Computed values

formula & space group & system & functional & mean atomic volume [Å³/atom] & experiment \\
\hline
Bi$_{4}$In$_{2}$CuAu & P3m1 & -0.5% biaxial strain in the (0001) plane & DFT-PBEsol & 27 & - \\
Pb$_{4}$CdS$_{5}$ & I4/mmm & +1% uniaxial strain along [100] & DFT-HSE06 & 26 & - \\
GeSb$_{2}$ & P$\bar{3}$m1 & - & r2SCAN+rVV10 & 25 & - \\
NiV$_{3}$Sb$_{5}$ & C2/m & - & r2SCAN+rVV10 & 20 & - \\
orthorhombic Ga2PdTe5Zn & Pnc2, no. 30 & - & r2SCAN+rVV10 & 29 & - \\
GaNi$_{8}$Fe$_{7}$ & I4/mmm & - & DFT-r2SCAN & 11 & - \\
In$_{3}$Pd$_{4}$Ca & P4/mmm & - & DFT-r2SCAN & 18 & - \\
Pd6Se & Pnma & - & DFT-r2SCAN & 16 & - \\
HTeO3 & Pna21 & - & r2SCAN+D4 & 11 & - \\
MgSiO3 & R32 & - & DFT-r2SCAN & 9 & MgSiO3 (Pbca): volume 10.41 Å³/atom (diffraction) \\
orthorhombic SnTi$_{3}$ & - & - & DFT-HSE06 & 18 & - \\
NbVO4 & C2/c & - & r2SCAN+U & 10 & - \\
AlMo3 & Immm & - & DFT-PBEsol & 15 & - \\
ZnSr$_{2}$BaTe$_{4}$ & P2/m & - & DFT-r2SCAN & 37 & - \\
SnCd$_{2}$O$_{4}$ & C2/m & - & DFT-r2SCAN & 13 & SnCd2O4 (Pbam): volume 12.51 Å³/atom (diffraction) \\
IrNb$_{3}$ & Pm$\bar{3}$n & -1% uniaxial strain along [111] & DFT-PBEsol & 17 & unstrained IrNb3 (Pm-3n): volume 16.89 Å³/atom (diffraction) \\
WN$_{2}$ & P$\bar{6}$m2 & -1.2% biaxial strain in the (10-10) plane & DFT-r2SCAN & 9 & unstrained WN2 (R-3m): volume 13.18 Å³/atom (diffraction) \\
HgGa4P4Se & R3m & - & DFT-HSE06 & 22 & - \\
La$_{2}$Se$_{3}$ & P2$_{1}$/m & - & r2SCAN+rVV10 & 30 & - \\
In$_{2}$AgAsS$_{2}$ & I$\bar{4}$m2 & - & PET-MAD-S 1.6 (machine-learned potential) & 26 & - \\
Sm3Rh4Sn13 & Pm-3n & - & DFT-r2SCAN & 23 & volume 22.51 Å³/atom (diffraction) \\
RbInTe2 & I4/mcm & - & DFT-PBEsol & 35 & - \\
Sc3AlO & Cmmm & - & DFT-r2SCAN & 17 & - \\
Al$_{2}$Sc$_{3}$Ge$_{4}$ & C2/m & - & DFT-r2SCAN & 19 & - \\
LiO & Cmce & - & DFT-PBEsol & 9 & LiO (P63/mmc): volume 8.37 Å³/atom (diffraction) \\
Tl2HfO3 & P21/m & - & r2SCAN+rVV10 & 18 & - \\
In$_{2}$Co$_{3}$Ge$_{2}$ & Immm & - & DFT-r2SCAN & 15 & - \\
Sn$_{3}$Mg$_{8}$Si & Pm$\bar{3}$m & - & DFT-r2SCAN & 25 & - \\
Sc$_{3}$As$_{2}$S & P$\bar{3}$m1 & - & MS0 & 20 & - \\
Ca4Nb2O9 & P63/m & - & SevenNet-l3i5 (machine-learned potential) & 14 & - \\
CaS$_{3}$ & Aea2 & - & vdW-DF2 & 24 & - \\
tetragonal V$_{5}$Si$_{3}$ & - & - & AM05 & 13 & volume 13.21 Å³/atom (diffraction) \\